Simulation summary

Within r2SCAN, MnNiRh2 intermetallic (No. 123) is found to have a real relative permittivity (n² − k²) at 633 nm of -14 and an imaginary part of the dielectric function at 633 nm of 26.
Within r2SCAN, cerium tungsten nitride (Ce2WN4) (No. 139) is found to have a worst-axis ρ_0λ of 52.3 ×10⁻¹⁶ Ω m².
Within r2SCAN, Y2Zr8O19 (P-4m2) is found to have a zz component of the Y electric-field-gradient tensor in its principal axis system of 1.67 ×10²¹ V/m² and an EFG asymmetry parameter η at the Y site of 0.40.
A substitutional Fe impurity at the Al site (6-fold site) in sillimanite (Al2SiO5) (on 1 of 8 sublattice sites) was studied in PBEsol, where its net spin magnetization integrated over the cell equals 5 μB and its largest atomic spin magnetic moment equals 3.929 μB.
Within r2SCAN with HSE06 band edges, interstitial H in SrCa4P8 (C2/m) (remark: further charges may be stable) is found to have an ε(+/-) − E_v of 1.36 eV and an E_c − ε(+/-) of 0.51 eV.
ZrCo2Ga3 intermetallic (No. 191) was studied in r2SCAN + spin-orbit coupling, where its magnetic anisotropy constant K equals 0.12 MJ/m³ and its magnetic anisotropy energy (MAE) equals 0.032 meV per magnetic atom.
Within r2SCAN, yttrium zirconium nitride (YZr4N4) (No. 87) is found to have a high-energy cut-off of the phonon spectrum of 65 meV.
Y3Ni4Ga2 (C2/m) was studied in r2SCAN, where its unscreened intraband plasma energy equals 3.54 eV, its minimum unscreened plasma energy over polarizations equals 2.65 eV, its ħω of the lowest plasmon equals 13.87 eV, its plasmonic figure of merit −ε′/ε″ at 633 nm equals 0.17, its percentage of solar radiation absorbed by an opaque slab equals 39 % and its luminous transmittance T_lum for a 10 nm thin film equals 28 %.
A substitutional Cl impurity at the O site in magnesium selenite (MgSeO3) (No. 62) (Wyckoff 8d, x = 0.18, y = 0.08, z = 0.36) was studied in r2SCAN with HSE06 band edges, where its ε(+/0) − E_v equals 2.92 eV, its E_c − ε(+/0) equals 2.69 eV, its ε(0/-) − E_v equals 4.09 eV and its E_c − ε(0/-) equals 1.52 eV.
Sc2Co (I4/mmm) was studied in r2SCAN, where its optical reflectivity R at 450 nm equals 44 %, its optical reflectivity R at 550 nm equals 47 %, its optical reflectivity R at 633 nm equals 51 % and its optical reflectivity R at 650 nm equals 50 %.
Si substituting for Al (site 4 of 6) in Al3AsSb2 (Pm) (1 in 12) was studied in r2SCAN, where its energy of substitution equals 1.85 eV.
vanadium-gallium (V3Ga) (No. 63) was studied in r2SCAN, where its average partial charge on vanadium by Bader partitioning equals 0.37 e and its average partial charge on gallium by Bader partitioning equals -1.10 e.
magnesium manganese oxide (Mg6MnO8) (No. 225) was studied in r2SCAN+U, where its net spin moment equals 0.00 Bohr magnetons per atom.
AlCuCOCl4 (No. 2) (uniaxially strained by +1% along [100]) was studied in PET-OMat-S+D3(BJ) (machine-learned potential), where its lowest zone-center optical phonon frequency (negative if imaginary) equals 35.03 cm⁻¹.
Within TASK, TiP2O6F2 (No. 164) (remark: doubtful) is found to have an electron effective mass m* of 1.62 m₀.
Sn3W(PO4)6 (R3) was studied in r2SCAN, where its average phonon frequency of the Sn atoms equals 216 cm⁻¹, its average phonon frequency of the W atoms equals 215 cm⁻¹, its average phonon frequency of the P atoms equals 653 cm⁻¹ and its average phonon frequency of the O atoms equals 521 cm⁻¹.
Within BLYP, BiVO8Se2 (No. 14) (remark: it relaxed far from the starting structure) is found to have an atomic volume of 23.8 Å³/atom. As measured, BiVO8Se2 (P21/c) has a volume of 13.71 Å³/atom (293 K, diffraction).
Within r2SCAN, La6NiIn2 intermetallic (No. 189) is found to have a DOS at the Fermi level of 0.80 per eV per atom.
Hf5NiSn3 intermetallic (No. 193) was studied in r2SCAN, where its Im ε_inter at ħω = 3 eV equals 14 and its Im ε_inter at ħω = 5 eV equals 11.
Within LDA, FePd2Be3 (P4/mmm) (remark: the magnetic order is undecided) is found to have a net spin moment of 0.00 Bohr magnetons per atom.
Within HSE06, the (100) surface of Li2CoSiO4 (Pna21) (ending in LiCoO2 over SiO, from the bulk band edges) is found to have a surface electron affinity χ of 1.17 eV.
Within LDA, LiCu2Si (Fm-3m) (at 5 GPa) is found to have a density of states N(E) averaged over approximately E_F ± 0.2 eV of 0.207 states/eV per atom and an avg. Fermi velocity v_F of 11.10 10⁵ m/s.
Zr3BrCl7 (No. 156) was studied in r2SCAN+rVV10, where its magnitude of C_Q(Br) equals 49.8 MHz and its frequency of the uppermost Br NQR line equals 24.9 MHz.
barium uranate (BaUO4) (No. 57) was studied in r2SCAN, where its electron effective mass m* equals 35.00 m₀.
Within r2SCAN, calcium gallium germanide (Ca2GaGe3) (No. 8) is found to have an Im ε_inter at ħω = 3 eV of 18 and an Im ε_inter at ħω = 5 eV of 6.1.
Within r2SCAN, calcium chromate (CaCrO4) (No. 63) is found to have an E_form of -2.51 eV atom⁻¹. Measurements on CaCrO4 (tetragonal, I41/amd) find a formation enthalpy of -1379 kJ/mol.
Within r2SCAN, DyAgSi (P-62m) is found to have a zz component of the Ag electric-field-gradient tensor in its principal axis system of -1.72 ×10²¹ V/m² and an EFG asymmetry parameter η at the Ag site of 0.04.
Mg12IrIn6 intermetallic (No. 148) was studied in r2SCAN, where its optical reflectivity R at 450 nm equals 77 %, its optical reflectivity R at 550 nm equals 77 %, its optical reflectivity R at 633 nm equals 77 % and its optical reflectivity R at 650 nm equals 78 %.
K2CaEuSb2 (P-4m2) was studied in r2SCAN+U, where its mean Eu spin magnetic moment including the spin polarization it induces equals 6.97 μB.
magnesium rhodium gallium germanide (Mg2Rh4GaGe) (No. 123) was studied in r2SCAN (remark: metallic, and in good metals electrons carry most of the heat), where its ratio of bulk to shear moduli (K/G) equals 1.93, its longitudinal elastic wave velocity (v_l) equals 5.79 km/s, its transverse elastic wave velocity v_t equals 3.21 km/s, its Debye-averaged speed of sound equals 3.58 km/s, its characteristic Debye temperature Θ equals 443 K and its κ_L,min equals 1.2 W m⁻¹ K⁻¹.
potassium cadmium trichloride (KCdCl3) (No. 62) (gap: HSE06, wavelength: 589, thickness: 500) was studied in r2SCAN+rVV10 with independent particles and HSE06's gap, at 589 nm, where its refractive index at 589 nm (for photon energies below the direct gap) equals 1.79 and its birefringence at 589 nm (if below the direct band gap) equals 0.020.
Within r2SCAN, Pd4Pt5Zn2 intermetallic (No. 12) is found to have an optical reflectivity R at 450 nm of 62 %, an optical reflectivity R at 550 nm of 66 %, an optical reflectivity R at 633 nm of 70 % and an optical reflectivity R at 650 nm of 71 %.